Computed values

With MACE-MPA-0 (machine-learned potential), we obtain for tetragonal Nb2Ta in I4/mmm, no. 139 an average volume per atom of 18.3 A^3/atom.
With r2SCAN meta-GGA, we obtain for orthorhombic NiMn2Na3P3 in Cmme, no. 67 an average volume per atom of 17.5 A^3/atom.
Calculations on tetragonal SrRaB2O5 in P4/nbm, no. 125 with r2SCAN meta-GGA yield an average volume per atom of 13.1 A^3/atom.
Calculations on tetragonal lithium orthosilicate in I-42m, no. 121 with r2SCAN meta-GGA yield an average volume per atom of 9.2 A^3/atom.
With DFT-LDA, we obtain for monoclinic AlCo2Lu2Si3 in Cm, no. 8 an average volume per atom of 14.5 A^3/atom.
Calculations on hexagonal PdLi in P-6m2, no. 187 with DFT (PBE) yield an average volume per atom of 14.2 A^3/atom. In the lab, PdLi (P-6m2) shows a volume of 13.85 Å³/atom (diffraction).
With PET-OMAD-S (machine-learned potential), we obtain for fluorite-type scandium dihydride an average volume per atom of 8.8 A^3/atom. Experimentally, it has a volume of 9.12 Å³/atom (diffraction).
Calculations on CuInSi4As4 in P1 with HSE06 hybrid DFT yield an average volume per atom of 21.9 A^3/atom.
Calculations on rhombohedral ordered Mg0.5Zn0.5O in R-3m, no. 166 with r2SCAN+D3(BJ) yield an average volume per atom of 9.4 A^3/atom.
Calculations on chalcopyrite Ga2PAs in I-42d with DFT (PBEsol) yield an average volume per atom of 21.3 A^3/atom.
With DFT (PBEsol), we obtain for face-centered cubic strontium an average volume per atom of 51.8 A^3/atom. In the lab, Sr (Fm-3m) shows a volume of 56.32 Å³/atom (diffraction).
Calculations on tetragonal tin diselenide in I-42d, no. 122 with r2SCAN+rVV10 yield an average volume per atom of 30.5 A^3/atom. When SnSe2 (P-3m1) is measured, the volume is 25.64 Å³/atom (diffraction).
Calculations on Cs2Au2Cl5 in I-42m with rev-vdW-DF2 yield an average volume per atom of 30.1 A^3/atom.
With r2SCAN+rVV10, we obtain for alpha-CdSO4 in Pmn21 an average volume per atom of 12.0 A^3/atom. When CdSO4 (Pmn21) is measured, the volume is 12.12 Å³/atom (diffraction).
Calculations on tetragonal LaTlSe4 in P4/n, no. 85 with r2SCAN meta-GGA yield an average volume per atom of 29.0 A^3/atom.
Calculations on Na2Bi2Al3F17 in P-1 (no spin) with r2SCAN+rVV10 yield an average volume per atom of 12.3 A^3/atom.